Calculations on KGe3TaO9 (space group P-6c2) with DFT (r2SCAN) (remark: signs depend on the cell's orientation) yield a second-harmonic coefficient (d22) of -0.21 pm/V.
Calculations on Ti2RuRh (space group Fm-3m) with DFT (r2SCAN) yield an electrons per atom (filled shells, Ti 3d) of 2.7, a band centre from the Fermi level (filled shells, Ti 3d) of -3.03 eV, an electrons per atom (filled shells, Ru 4d) of 7.4, a band centre from the Fermi level (filled shells, Ru 4d) of -3.29 eV, an electrons per atom (filled shells, Rh 4d) of 8.3 and a band centre from the Fermi level (filled shells, Rh 4d) of -3.86 eV.
With DFT (r2SCAN), we obtain for Ir2MnAl (space group P4/mmm) a quadrupole coupling size (Al) of 1.74 MHz and a highest NQR line (Al) of 0.520 MHz.
Calculations on Y6BiSe3 (space group P21/m) with DFT (r2SCAN) yield a formation energy of -1.38 eV/atom.
Calculations on TiMoN (space group P4/nmm) with optB88-vdW yield a lowest optical phonon at the zone centre (negative if imaginary) of 127.3 cm⁻¹.
Calculations on Ti2CuAl (space group Pmmm) (external pressure of 12 GPa) with DFT (LDA) yield a density of states within about 0.2 eV of the Fermi level of 0.819 states/eV per atom.
Calculations on Rb3(B12H12)I (space group R-3m) with DFT (r2SCAN) yield an energy above hull of 2 meV/atom, a cohesive energy of 4.29 eV/atom, a density of 2.43 g/cm³ and a formation energy with spin-orbit coupling of -0.507 eV/atom.
With DFT (PBEsol), we obtain for a neutral Se vacancy (site 2 of 4) in KLaSiSe4 (space group P21) (28-atom cell, from the pure elements) a formation energy of 2.28 eV.
Calculations on TiRuCoGe (space group F-43m) with WC yield a magnetic moment of 0.24 μB/atom.
With DFT (r2SCAN), we obtain for MgZn2Sb2 (space group P-3m1) a resistivity times mean free path along worst axis of 90.4 ×10⁻¹⁶ Ω m².
Calculations on anti-Ruddlesden–Popper Ca4As2O with HSE06+SOC yield a undoped Seebeck coefficient (a, 900 K) of -518 μV/K and a undoped Seebeck coefficient (c, 900 K) of 140 μV/K.
With DFT (r2SCAN), we obtain for PdCrSe4 (space group Imma) a magnetic moment of 0.00 μB/atom.
With r2SCAN+rVV10, we obtain for CsBaScBr6 (space group P-31c) an energy above hull of 100 meV/atom, a cohesive energy of 3.91 eV/atom and a density of 3.58 g/cm³.
Calculations on TlPCl3 (space group P-1) with r2SCAN+rVV10 yield an energy above hull of 83 meV/atom, a cohesive energy of 2.84 eV/atom, a density of 3.61 g/cm³ and a formation energy with spin-orbit coupling of -0.836 eV/atom.
Calculations on CrNiAs (space group P-62m) with DFT (r2SCAN) yield a magnetic moment of 1.05 μB/atom. Experiment gives CrNiAs (P-62m) a saturation moment per atom of 0.3713 μB (powder, 4.2 K, SQUID magnetometry).
Calculations on KBaP (space group F-43m) with DFT (PBEsol) (remark: doubtful) yield a mean electronic relative permittivity of 6.180 and a long-wavelength refractive index (mean over directions) of 2.486.
Calculations on Mn3Si2Te6 (space group P-31c) with r2SCAN+rVV10 yield an other spins edge below the valence band top of 0.18 eV and an other spins edge above the conduction band bottom of 0.65 eV.
With DFT (r2SCAN), we obtain for H-terminated diamond (001) with a V2C overlayer an interface energy of 2.66 J/m².
With r2SCAN+rVV10, we obtain for InS (space group R3m) a rms displacement at 298 K (In, c) of 0.132 Å, a rms displacement at 298 K (In, perpendicular to c) of 0.110 Å, a rms displacement at 298 K (S, c) of 0.127 Å and a rms displacement at 298 K (S, perpendicular to c) of 0.108 Å.
Calculations on C18H20Cl6N2Si2 (space group P-1) with r2SCAN+rVV10 yield a bulk over shear modulus of 1.66, a longitudinal sound speed of 3.45 km/s, a transverse sound speed of 1.99 km/s, a mean sound speed of 2.21 km/s, a Debye temperature of 288 K and a minimum lattice thermal conductivity of 0.79 W/(m K).
With r2SCAN+rVV10, we obtain for an InNbO4 (110) (P2/c)/In2O3 (110) (Ia-3) junction a work of separation of 2.31 J/m², a shortest distance across of 2.00 Å and an interface dipole of 1.10 eV.
With DFT (r2SCAN), we obtain for the 121Sb nuclear gamma resonance (NGR) spectrum of Ti2Ni2GaSb (space group I-42d) an isomer shift against InSb (Sb) of 2.81 mm/s, a quadrupole coupling (Sb) of -1.20 mm/s, a field gradient Vzz (Sb) of 2.74 ×10²¹ V/m² and a field gradient's asymmetry (Sb) of 0.00.
With DFT (r2SCAN), we obtain for UB4 (space group P4/mbm) a volume of 10.1 Å³/atom. In experiments on it, the volume is 9.97 Å³/atom (diffraction).
With DFT (r2SCAN), we obtain for Al- or Ga-site B at the Al0.25Ga0.75N-on-GaN(0001) interface (sheet concentration of 0.71×10¹⁴ atoms/cm²) a segregation energy (from the interior of GaN) of 0.02 eV, a segregation energy (from the interior of Al0.25Ga0.75N) of 0.05 eV and a shift of the band offsets (Al0.25Ga0.75N less GaN) of 0.02 eV.
With r2SCAN+U shifted to the HSE06 gap, we obtain for Rb2NaNi2F7 (space group I4/mmm) a refractive index at long wavelengths of 1.49, an electronic permittivity of 2.22, a refractive index at 589 nm of 1.50, a birefringence at long wavelengths of 0.002, a birefringence at 589 nm of 0.003 and a Abbe number of 72.
With r2SCAN+rVV10, we obtain for C32H26N2O2S4 (space group P-1) an elastic constant (C24) of -0.5 GPa, an elastic constant (C25) of -2.3 GPa, an elastic constant (C26) of 0.2 GPa, an elastic constant (C34) of 2.3 GPa, an elastic constant (C35) of -2.3 GPa and an elastic constant (C36) of 0.8 GPa.
With PBE0, we obtain for Y on Hf's site next to Zr on Hf's site in HfO2 (space group Pca21) a binding energy (positive if they attract) (Y_Hf(0) + Zr_Hf(0) → Y_Hf–Zr_Hf(0)) of 0.00 eV and a binding energy (positive if they attract) (Y_Hf(-1) + Zr_Hf(0) → Y_Hf–Zr_Hf(-1)) of 0.01 eV.
Calculations on La5CoIn2 (space group Pbam) with DFT (r2SCAN) yield an electrons per atom (filled shells, In 5s) of 1.2, a band centre from the Fermi level (filled shells, In 5s) of -5.17 eV, an electrons per atom (filled shells, In 5p) of 2.2 and a band centre from the Fermi level (filled shells, In 5p) of -1.05 eV.
Calculations on CaSnSeS (space group Pmm2) with r2SCAN+rVV10 yield a states at Fermi level with spin-orbit coupling of 0.00 per eV per atom.
With DFT (r2SCAN), we obtain for Ru4GaAl3 (space group Pmmm) a daylight through a 10 nm film of 64 %, a width of hyperbolic range of 0.00 eV and a mean interband ε2 from 800 to 2500 nm of 7.8.
Calculations on CdHgZnS3 (space group Pmm2) with Stillinger-Weber (force field) yield a shear modulus (Hill average) of 26.84 GPa, a Young's modulus (Hill average) of 71.13 GPa, a Poisson's ratio (Hill average) of 0.325, a longitudinal speed of sound in a polycrystal of 4.268 km/s, a transverse speed of sound in a polycrystal of 2.173 km/s and an elastic Debye temperature of 254.5 K.
Calculations on the (210) surface of MgTaOs2 (space group Fm-3m) with DFT (r2SCAN) yield a work function of 4.34 eV.